## cubic BaLa₂O₄ (space group Fd3̄m), free carriers (electrons)
HSE06 + SOC results
largest ratio of power factor to scattering time at 300 K: 5.8 ×10¹⁰ W/(m K² s)
largest ratio of power factor to scattering time at 600 K: 20 ×10¹⁰ W/(m K² s)
largest ratio of power factor to scattering time at 900 K: 40 ×10¹⁰ W/(m K² s)

## a-O-Si (33.3 at.% Si, balance O), Re at the Si position (Re_{Si})
HSE06 results
remark: this method missed its lab check; a learned potential made the glass; HSE06 spreads holes too much in silica
σ[ε_vert(+2→+1) − E_VBM] over sites: 0.09 eV
σ[ε_vert(+1→0) − E_VBM] over sites: 0.19 eV
σ[ε_vert(0→+1) − E_VBM] over sites: 0.27 eV
σ[ε_vert(0→-1) − E_VBM] over sites: 0.32 eV
σ[ε_vert(-1→0) − E_VBM] over sites: 0.58 eV

## cubic Gd₂Hf₂O₇ (gadolinium hafnate) (space group Fd3̄m)
r2SCAN results
per-axis rms displacement of Gd atoms from equilibrium at 298 K: 0.095 Å
per-axis rms displacement of Hf atoms from equilibrium at 298 K: 0.058 Å
per-axis rms displacement of O atoms from equilibrium at 298 K: 0.083 Å

## MoCoIr2 (space group Ama2)
r2SCAN results
magnitude of the Co spin magnetic moment with spin-orbit coupling: 1.59 Bohr magnetons

## Ba2CrNbS6 (space group C2/m)
r2SCAN results
convex hull distance ΔE_hull: 24 meV per atom
atomization energy per atom: 4.82 eV atom⁻¹
ρ_calc: 4.40 g/cm³

## BaS2 (space group C2/c), (010) surface, 7.0 Å film
SCAN results
remark: doubtful: it includes the strain energy of another functional's geometry
surface energy γ: 0.71 J/m2

## monoclinic hafnia, Ca–N defect pair (Ca_{Hf}–N_{O})
r2SCAN results
binding energy Eb for Ca_{Hf}²⁻ + N_{O}⁴⁺ ⇌ (Ca_{Hf}–N_{O})²⁺ (positive means attraction): 2.66 eV
binding energy Eb for Ca_{Hf}²⁻ + N_{O}²⁺ ⇌ (Ca_{Hf}–N_{O})⁰ (positive means attraction): 1.42 eV
binding energy Eb for Ca_{Hf}²⁻ + N_{O}⁰ ⇌ (Ca_{Hf}–N_{O})²⁻ (positive means attraction): 0.13 eV
binding energy Eb for Ca_{Hf}²⁻ + N_{O}⁻ ⇌ (Ca_{Hf}–N_{O})³⁻ (positive means attraction): -0.75 eV

## orthorhombic Bi₂Se₂S (space group Pnma)
r²SCAN+rVV10 results
CBM effective mass: 0.45 m0

## monoclinic Sc₈Co₂Al (space group C2/m)
r2SCAN results
density of electronic states at εF: 0.83 per eV per atom

## tetragonal Sc₃Pd₁₂Sb (space group P4/mmm)
r2SCAN results
E_form: -0.75 eV atom⁻¹

## α-tin monoselenide, +0.75% axial strain in the [001] direction
HSE06 results
theoretical band gap: 1.10 eV
measured: unstrained SnSe (Pnma): band gap = 0.88 eV (polycrystal, 95% dense, UV-Vis-NIR reflectance)

## LiSrBi (space group Pnma)
HSE06 results
E_form: -0.97 eV atom⁻¹

## tetragonal CaWO₄ (calcium tungsten oxide) (space group I4₁/amd)
r2SCAN results
Vzz(O): 1.54 ×10²¹ V/m²
asymmetry parameter of the electric field gradient at O: 0.66
magnitude of CQ(O): 0.953 MHz
highest ν_NQR(O): 0.267 MHz

## cubic InP (100) deposited on tetragonal CdSnP₂ (100), coincidence cell 2
r²SCAN+rVV10 with dielectric-dependent hybrid r²SCAN band edges results
remark: not checked against measurements
valence band offset ΔEv (positive if lower in CdSnP₂): -0.09 eV
conduction band offset ΔEc (positive if lower in CdSnP₂): 0.16 eV

## monoclinic Tl₂CaCeSe₄ (space group P2/m)
r²SCAN+rVV10 shifted to the HSE06 gap results
refractive index at 589 nm for light polarized at 40° to a: 3.11
refractive index nb at 589 nm: 3.32
refractive index at 589 nm at 22° to the c axis: 3.67

## FrK2F3 (space group P-3m1)
r²SCAN + SOC results
spin-orbit-induced spin splitting in the valence band: 0.00 meV
valence-band spin-splitting coefficient α: 0.00 eV Å
spin splitting of the conduction band: 0.00 meV
spin-splitting parameter α of the conduction band: 0.00 eV Å

## orthorhombic SrCuScS₃ (space group Cmcm)
r2SCAN results
Vzz(Sr): 1.55 ×10²¹ V/m²
asymmetry parameter of the electric field gradient at Sr: 0.07
magnitude of CQ(Sr): 11.4 MHz
highest ν_NQR(Sr): 1.90 MHz
Vzz(Cu): 0.88 ×10²¹ V/m²
asymmetry parameter of the electric field gradient at Cu: 0.82

## monoclinic Pd₈Ga₂Ge (space group C2/m)
r2SCAN results
real part ε1 of the complex permittivity for 633 nm light: -5.4
absorptive part ε2 of the complex permittivity for 633 nm light: 19

## rhombohedral NaAg₂IrCl₆ (space group R3̄)
r2SCAN results
in-plane (ab) hole effective mass: 2.6 m0
effective hole mass along the crystallographic c axis: 3.9 m0

## monoclinic Ti₇Cr₆ (space group C2/m)
r2SCAN results
maximum spin moment within an atomic sphere: 2.27 Bohr magnetons

## ErSnGe (space group Cmcm)
r2SCAN results
density of states at the Fermi level with spin-orbit coupling: 0.40 per eV per atom

## rhombohedral Tb₂Fe₁₇C₃ (space group R3̄m)
r2SCAN results
total magnetic moment μ_tot excluding 4f electrons: 41.88 μB per formula unit
magnetization excluding 4f moments: 1.78 T
spin polarization P at EF (%, excl. 4f moments): 36

## cubic BaBe₁₃ (space group Fm3̄c)
r2SCAN results
real part ε1 of the complex permittivity for 633 nm light: 1.4
absorptive part ε2 of the complex permittivity for 633 nm light: 17

## Rb2MnSeS2 (space group C2/m)
r²SCAN+rVV10 results
Néel temperature: 16 K
magnetic transition temperature from mean-field theory (MFT): 198 K
ΘCW: -161 K
magnon bandwidth: 21 meV
speed of the fastest magnons: 12 km s⁻¹